First-principles data

Crystal & Symmetry & System & Method & Remark & Result & measured \\
\hline
CaB$_4$O$_7$ & Pmn2$_1$ & (010) slab, terminated by 2 O, with CaB$_2$ beneath, from the bulk band edges & HSE06 & - & surface ionization energy 8.24 eV & - \\
γ′-Ni$_3$Al & - & uniaxial strain ε = +2% along [001] & PBEsol & - & density of states N(E) averaged over approximately E$_F$ ± 0.2 eV 0.910 states/eV per atom; ⟨v$_F$⟩ 2.360 10⁵ m/s; DOS spin polarization near E$_F$ -38.06 %; maximum spin magnetic moment on a single atom 0.252 μB; strain energy 2.030 meV per atom; σ$_{uniaxial}$ (tensile > 0) 2.974 GPa & unstrained Ni3Al (cubic Cu3Au type (L1_2), Pm-3m): ordered moment 0.075 μB (for Ni, magnetisation) \\
Cu$_6$MoO$_8$ & Pm$\bar{3}$ & uniaxial strain ε = -2.4% along [110] & PBEsol & - & density of states N(E) averaged over approximately E$_F$ ± 0.4 eV 0.719 states/eV per atom; strain energy 0.789 meV per atom; σ$_{uniaxial}$ (tensile > 0) -0.902 GPa & - \\
GdTeF & P4/nmm & - & r2SCAN & without LO-TO splitting & highest Γ-point phonon frequency 275 cm^-1 & - \\
Ba4PSe2Cl & P2/m & - & r2SCAN+rVV10 & - & electric field gradient (EFG) V$_{zz}$ at phosphorus nuclei 0.96 ×10²¹ V/m²; (V$_{xx}$ − V$_{yy}$)/V$_{zz}$ at the P site 0.11; electric field gradient (EFG) V$_{zz}$ at chlorine nuclei -1.43 ×10²¹ V/m²; (V$_{xx}$ − V$_{yy}$)/V$_{zz}$ at the Cl site 0.42; absolute value of eQV_zz/h at the chlorine nucleus 2.83 MHz; highest Cl NQR frequency 1.46 MHz & - \\
HfTiNbRh & P4mm & - & r2SCAN & - & real part of the dielectric constant at a wavelength of 633 nm -7.1; imaginary dielectric function ε$_2$(633 nm) 20 & - \\
SrTiSiO$_5$ & C2/c & Li incorporated on the Sr sublattice, under the most favorable growth conditions for the defect & r2SCAN with HSE06 band edges & - & E$_{form}$ at the VBM (q = +2) 0.70 eV; E$_{form}$ at the VBM (q = -1) 3.23 eV & - \\
trigonal Te & P3121 & interstitial Zn & r2SCAN+rVV10, against HSE06's band edges & - & donor ionisation energy (E$_C$ − E$_D$) 0.18 eV; deepest defect energy level (above the VBM or below the CBM, whichever is closer) 0.18 eV & - \\
YRuB4 & Pbam & - & r2SCAN & - & interband contribution to ε$_2$ at 3 eV 14; interband contribution to ε$_2$ at 5 eV 10 & - \\
alpha-Al$_2$O$_3$ & R$\bar{3}$c & La-Ti pair (La$_{Al}$–Ti$_{Al}$) & r2SCAN & - & minimum energy found with respect to the nearest pair for charge +1 and defect–defect distance 3.85 Å 0.50 eV & - \\
KCoMoCl6 & C2 & - & r2SCAN+U+rVV10 shifted to the HSE06 gap & - & E$_{onset}$ (direct absorption, α = 1/μm) 3.41 eV; calculated absorption onset energy minus bandgap 0.12 eV; E$_{onset}$ (direct absorption, α = 10/μm) 5.35 eV; α at 589 nm (direct transitions only) 0.00 per μm; η$_{max}$ of an ideal 0.5 μm thick solar cell (direct transitions only) 1.1 % & - \\
RbPb$_2$LaBr$_8$ & P2/m & - & r2SCAN+rVV10 & - & average volume of rubidium atoms by Bader partitioning 27.9 Å³; average volume of lead atoms by Bader partitioning 26.2 Å³; average volume of lanthanum atoms by Bader partitioning 21.9 Å³; average volume of bromine atoms by Bader partitioning 42.7 Å³ & - \\
TeCl$_4$ & C2/c & - & r2SCAN+rVV10 & - & calculated E$_g$^dir (with SOC) 3.10 eV & - \\
KLiGeO3 & Cmcm & - & r2SCAN + SOC & - & valence-band spin splitting 0.00 meV; VB spin-splitting coefficient α 0.00 eV Å; spin splitting of the conduction band 0.00 meV; conduction-band spin-splitting coefficient α 0.00 eV Å & - \\
PtNiAl$_3$ & P3m1 & - & PBEsol & - & atomic volume 14.7 Å³ per atom & - \\
cubic PbS (100) on top of tetragonal InGaP$_2$ (100) [zincblende (110)] & - & - & r2SCAN+rVV10 with HSE06 band edges & - & valence band offset E$_v$(film) − E$_v$(substrate) 0.266 eV & - \\